Simulation summary

1. RbMnCl4 in P21/c: r2SCAN+U+rVV10 largest atomic moment 3.78 μB, magnetisation 0.29 T, lead of parallel spins over the best other order 2 meV per magnetic atom
2. MnRhAs in P4/nmm: DFT (r2SCAN) largest atomic moment 3.80 μB, magnetisation 0.90 T, size of the spin polarisation at Fermi level 1 %, lead of parallel spins over the best other order 21.6 meV per magnetic atom [expt.: MnRhAs (hexagonal Fe2P-type, P-62m): ordered moment 3.55 μB (for Mn, 6 K, neutron diffraction)]
3. Cs2BaVI6 in P21/c: DFT-PBE largest atomic moment 2.63 μB, magnetisation 0.00 T, lead of parallel spins over the best other order -1 meV per magnetic atom
4. Mn$_2$AlB$_4$ in Immm: DFT (r2SCAN) largest atomic moment 2.35 μB, magnetisation 0.00 T, size of the spin polarisation at Fermi level 0.0 %, lead of parallel spins over the best other order -33.2 meV per magnetic atom
5. AcPaPt$_2$P$_2$ in P-3m1: DFT (r2SCAN) largest atomic moment 0.37 μB, magnetisation 0.00 T, size of the spin polarisation at Fermi level 0.0 %, lead of parallel spins over the best other order -6 meV per magnetic atom
6. MoAl$_3$ in Immm: DFT (r2SCAN) largest atomic moment 0.52 μB, magnetisation 0.00 T, size of the spin polarisation at Fermi level 0.0 %, lead of parallel spins over the best other order -14 meV per magnetic atom
7. LuFeO$_3$ in Fddd: r2SCAN+U largest atomic moment 3.98 μB, magnetisation 0.00 T, lead of parallel spins over the best other order -7 meV per magnetic atom [expt.: LuFeO3 (P63cm): ordered moment 2.84 μB (for Fe, 6 K, neutron diffraction); LuFeO3 (orthorhombically distorted perovskite, Pnma): saturation magnetisation 0.0119 T]
8. Sr$_2$MnIrO$_6$ in I4/m: r2SCAN+U largest atomic moment 3.37 μB, magnetisation 0.19 T, size of the spin polarisation at Fermi level 100 %